{"compound": "Ag1 As4 Br1 O6", "space_group": "R3m", "method": "rev-vdW-DF2", "volume [Å³ per atom]": 18}
{"compound": "LaBiCu2S4", "space_group": "Pm", "method": "r²SCAN", "volume [Å³ per atom]": 22}
{"compound": "tin dioxide", "space_group": "I-42d", "method": "PET-OMAD-S (machine-learned potential)", "volume [Å³ per atom]": 22, "measured": "SnO2 (P42/mnm): volume 11.92 Å³/atom (diffraction)"}
{"compound": "ordered K0.5Na0.5InTe2", "space_group": "I-4", "method": "r2SCAN+rVV10", "volume [Å³ per atom]": 37}
{"compound": "zircon-type ScVO4", "space_group": "I41/amd", "method": "r²SCAN", "volume [Å³ per atom]": 12, "measured": "volume 11.72 Å³/atom (diffraction)"}
{"compound": "cubic antiperovskite Na3OI", "method": "r2SCAN+rVV10", "volume [Å³ per atom]": 20}
{"compound": "LiSc2SbO6", "space_group": "P21/c", "method": "r²SCAN", "volume [Å³ per atom]": 11}
{"compound": "ThCr2Si2-type LaIr2Si2", "method": "r2SCAN+rVV10", "volume [Å³ per atom]": 17, "measured": "volume 17.18 Å³/atom (diffraction)"}